Compound	Space group	System	Method	Remark	γ [mJ/(mol K²)]	expt.
rhombohedral PbNi₅	R32	lattice parameters set to Pd₅Pb values	PBEsol+DMFT	-	77.22	-
orthorhombic PtV₃B₄	Pmmm	(001) in-plane biaxial strain of -3%	PBEsol+DMFT	-	20.008	-
Mo2AsP	Pmm2	1 + 1 superlattice	PBEsol+DMFT	-	4.632	-
rhombohedral AgNiCo₃Nb	R3m	-	PBEsol+DMFT	-	46.068	-
orthorhombic Ni₃Co	Imm2	(100)-oriented surface, d_slab = 3.7 Å	PBEsol+DMFT	-	115.32	-
tetragonal NiAg₂Sr₂O₂Se₂	I4/mmm	(100)-oriented surface, d_slab = 4.0 Å	PBEsol+DMFT	-	40.995	-
tetragonal NiNa₂H₄	I4/mmm	-	PBEsol+DMFT	-	2.331	-
cubic Ga₄Mn	Im3̄m	[110], [001] shear strain component = +3%	PBEsol+DMFT	not the ground state	18.855	Ga4Mn (Im-3m): Sommerfeld coefficient 9.15 mJ/(mol K²) (at low temperatures, by relaxation calorimetry, on several crystals glued together)
cubic MnNb	Pm3̄m	-	PBEsol+DMFT	-	1.868	-
cubic In₄Au₄Ag₅Ni₃	P4̄3m	-	PBEsol+DMFT	-	18.70	-
tetragonal AlAuTi₂	I4/mmm	lattice parameters set to Hf₂AuAl values	PBEsol+DMFT	-	21.848	-
CoNi2Pd	R-3m	-	PBEsol+DMFT	-	78.44	-